DFT results

At the derived from a Pourbaix diagram (r²SCAN+U, with tabulated energies of ions and oxides) level, MnSnO4 (space group P2/c) shows a highest energy above the Pourbaix hull per Mn atom at pH 0 for potentials from 1.23 to 1.8 V of 0.94 eV.